DFT results

formula & symmetry & case & measured & functional & remark & result \\
\hline
TcLaSi & P4/nmm & - & - & DFT (r2SCAN) & - & mean net atomic charge of La from Bader analysis 1.26 e; mean net atomic charge of Tc from Bader analysis -0.67 e; mean net atomic charge of Si from Bader analysis -0.58 e \\
HfSc$_{2}$N$_{2}$ & R$\bar{3}$m & - & - & hybrid DFT (HSE06) & - & mean density of states in a window of roughly ±0.4 eV centred on E$_{F}$ 0.422 states/eV per atom \\
Sc$_{6}$C$_{2}$PSe$_{3}$ & C2/m & - & - & DFT (r2SCAN) & - & volume per atom 17 A^3/atom \\
Ba$_{4}$Po$_{3}$O$_{10}$ & I4/mmm & - & - & hybrid DFT (HSE06) & - & calculated energy gap 0.3 eV \\
Hf2Mn3Ga & P63/mmc & - & - & DFT (r2SCAN) & - & orbital-resolved DOS at E$_{F}$ for Hf 5d (eV⁻¹ per Hf atom) 0.80; orbital-resolved DOS at E$_{F}$ for Mn 3d (eV⁻¹ per Mn atom) 0.62; orbital-resolved DOS at E$_{F}$ for Ga 4s (eV⁻¹ per Ga atom) 0.019; orbital-resolved DOS at E$_{F}$ for Ga 4p (eV⁻¹ per Ga atom) 0.40 \\
AsTeSe2 & P1 & gap: HSE06, wavelength: 589, thickness: 500 & - & an independent-particle absorption spectrum (r²SCAN, shifted to HSE06's gap) & - & calculated offset of the absorption edge above E$_{g}$ 0.55 eV; n at 589 nm 3.30; birefringence value (Δn) at λ = 589 nm 1.013 \\
Be6S5O & P31m & +1.6% biaxial strain in the (0001) plane & - & r²SCAN+D3(BJ) & - & lowest optical-branch frequency at the BZ center (negative for an imaginary mode) 182.6 1/cm; ⟨ε$_{∞}$⟩ 4.858; polarization-averaged long-wavelength refractive index 2.204; birefringence (n$_{e}$ − n$_{o}$) 0.014 \\
CuFeCs$_{2}$H$_{6}$ & P$\bar{3}$m1 & - & - & r²SCAN+SOC & - & MAE per unit volume 0.054 MJ/m³; MAE 0.053 meV per magnetic atom \\
Ni$_{4}$B$_{3}$ & Pnma & - & formation enthalpy = -179.1 kJ/mol, or -0.2652 eV/atom (orthorhombic, 298 K) & r²SCAN+D4 & - & formation energy per atom -0.3 eV per atom \\
CrV$_{6}$Si & Amm2 & - & - & DFT (r2SCAN) & - & V$_{zz}$ at the Cr nucleus -2.82 ×10²¹ V/m²; electric field gradient asymmetry η at the chromium nucleus 0.13; magnitude of e²qQ/h at the Cr site 10.2 MHz; highest-frequency Cr NQR line 5.13 MHz; V$_{zz}$ at the Si nucleus -0.71 ×10²¹ V/m²; electric field gradient asymmetry η at the silicon nucleus 0.48 \\
SnGa$_{8}$Zn$_{6}$ & R$\bar{3}$ & - & - & DFT (r2SCAN) & - & bulk resistivity times mean free path along the axis where the product is largest 16.8 ×10⁻¹⁶ Ω m² \\
Sr2Pt4Ge3Si & P-4m2 & - & - & DFT (r2SCAN) & - & small-sphere absorption in water over the 400–700 nm range 30 μm²/μm³; small-sphere absorption in water over the 700–1350 nm range 4.9 μm²/μm³ \\
CdZr4(PO4)6 & R-3 & at 300 K & - & DFT (r2SCAN) & - & lattice thermal conductivity at a grain size of 100 nm 1.2 W/(m K); lattice heat diffusivity 0.72 mm²/s; isochoric heat capacity per unit volume 1.88 MJ/(m³ K) \\
AgLiSe & Pmn2$_{1}$ & - & - & DFT (r2SCAN) & doubtful & ⟨ε$_{∞}$⟩ 6.150; polarization-averaged long-wavelength refractive index 2.480 \\
Ni$_{2}$MgGe$_{2}$ & I4/mmm & - & - & DFT (r2SCAN) & - & small-sphere absorption in water over the 400–700 nm range 21 μm²/μm³; small-sphere absorption in water over the 700–1350 nm range 4.9 μm²/μm³ \\
CsNpS$_{2}$O$_{8}$ & P2$_{1}$/c & - & - & DFT (r2SCAN) & - & elastic modulus c$_{46}$ -0.4 GPa \\
ZrTeS$_{2}$ & P2$_{1}$/m & - & - & r²SCAN+rVV10 & - & hole effective mass along b 0.17 mₑ; hole eff. mass (2° from c) 1.4 mₑ; effective mass of holes at 2° to the bc-plane normal 4.8 mₑ \\
GaScBa$_{2}$O$_{5}$ & Imma & holes & - & r²SCAN+SOC & - & (PF/τ)_max (300 K) 10 ×10¹⁰ W/(m K² s); (PF/τ)_max (600 K) 24 ×10¹⁰ W/(m K² s); (PF/τ)_max (900 K) 31 ×10¹⁰ W/(m K² s) \\
ThGeO$_{4}$ & I4$_{1}$/a & - & bulk modulus = 186 GPa (powder, synchrotron XRD in diamond-anvil cell) & DFT (r2SCAN) & - & K$_{0}$ 189 GPa \\
ordered Rb$_{0.5}$Na$_{0.5}$InBr$_{4}$ & I$\bar{4}$m2 & - & - & r²SCAN+rVV10 & - & ΔE(VB1–VB2) 0.00 eV \\
Nb$_{2}$SrBa$_{3}$O$_{9}$ & P$\bar{3}$m1 & biaxial ε$_{∥}$ = -1.2%, (0001) plane & - & DFT (PBEsol) & - & lowest optical-branch frequency at the BZ center (negative for an imaginary mode) -101.2 1/cm; ⟨ε$_{∞}$⟩ 4.573; polarization-averaged long-wavelength refractive index 2.139; birefringence (n$_{e}$ − n$_{o}$) -0.110 \\
CeSO$_{5}$H & P2$_{1}$/c & - & - & r²SCAN+U & - & convex hull distance ΔE$_{hull}$ 0.0 meV per atom; theoretical density 4.44 g/cm3 \\
AlSb$_{0.6875}$As$_{0.3125}$/Ga$_{0.875}$In$_{0.125}$Sb heterojunction grown on GaSb(001) & - & - & - & HSE06+SOC & - & conduction band offset of Ga0.875In0.125Sb with respect to AlSb0.6875As0.3125 -0.335 eV; valence band offset of AlSb0.6875As0.3125 with respect to Ga0.875In0.125Sb -0.580 eV; calculated E$_{g}$(AlSb0.6875As0.3125) 1.368 eV; calculated E$_{g}$(Ga0.875In0.125Sb) 0.453 eV \\
Li$_{2}$CN$_{2}$ & I4/mmm & vacancy on the Li sublattice & - & r²SCAN with HSE06 band edges & further charges may be stable & N$_{unpaired}$ (q = 0) 1; N$_{unpaired}$ (q = -1) 0.00 \\
MnCaK$_{2}$I$_{6}$ & R$\bar{3}$ & - & - & r²SCAN+U+rVV10 & - & convex hull distance ΔE$_{hull}$ 51 meV per atom; theoretical density 3.91 g/cm3; SOC-corrected formation energy -1.425 eV per atom \\
Cu2CdSiSe4 & Pmn21 & In on Cd's site & - & r²SCAN with HSE06 band edges & - & 0–0 transition energy for hole capture starting from charge state 0 1.34 eV; reorganisation energy λ for hole capture by a centre of charge 0 0.35 eV; average phonon energy for hole capture in charge state 0 22 meV; Huang–Rhys factor (lower bound) for hole capture in the 0 charge state 15.8; classical hole capture barrier from the configuration coordinate diagram (initial charge 0) 0.68 eV; vertical emission energy for radiative hole capture by the 0 state 0.98 eV \\
Al$_{3}$AgSc$_{4}$ & P4/mmm & - & - & DFT (r2SCAN) & - & mean Sc Bader volume 12.5 Å³; mean Ag Bader volume 27.1 Å³; mean Al Bader volume 26.2 Å³ \\
Pd5SnSi & P4/mmm & - & - & DFT (r2SCAN) & - & ω$_{p}$ 3.5 eV; RMS Fermi speed 0.72 ×10⁶ m/s; D(E$_{F}$) including both spins 0.15 per eV per atom; electron–phonon coupling constant λ 0.13; transport e-ph coupling strength (λ$_{tr}$) 0.14; phonon energy at which the cumulative transport electron-phonon coupling reaches half its total 12 meV \\
Cu2MgGeSe4 & Pmn21 & (010) surface & - & DFT (r2SCAN) & - & E$_{surf}$ 0.2 J/m² \\
Pb$_{3}$Si$_{3}$N$_{8}$ & P$\bar{6}$ & biaxial ε$_{∥}$ = -0.8%, (0001) plane & - & GW (G₀W₀@r²SCAN) & - & calculated lowest direct band-gap energy E$_{dir}$ 1.247 eV \\
Y7Ir2Te2 & Imm2 & +1.5% biaxial strain in the (010) plane, other dimensions held & - & DFT (r2SCAN) & - & avg. NN distance r$_{NN}$ 2.972 Å; minimum first-shell distance around Ir 2.875 Å; d$_{max}$ from Ir to its first coordination shell 3.121 Å \\
WAl$_{2}$N$_{4}$ & I$\bar{4}$2d & - & - & DFT (r2SCAN) & - & magnetic moment per atom 0.0 Bohr magnetons per atom \\